{"compound": "pyrite-type RuS2", "space_group": "Pa-3", "system": "at 9 GPa", "measured": "RuS2 (Pa-3) at ambient pressure: heat capacity = 60.81 J/(mol K) (powder, 298.15 K, adiabatic calorimetry); RuS2 (pyrite type, Pa-3) at ambient pressure: standard entropy = 54.4 J/(mol K) (298 K)", "method": "DFT-PBEsol", "lowest Γ-point phonon frequency excluding acoustic modes (imaginary reported as negative) [cm^-1]": 188.0, "linear CTE α_avg (300 K) [ppm/°C]": 4.609, "Grüneisen coefficient at a temperature of 300 K": 1.384, "Cp at 300 K [J/(mol K)]": 60.54, "entropy at 298.15 K [J/(mol K)]": 52.17}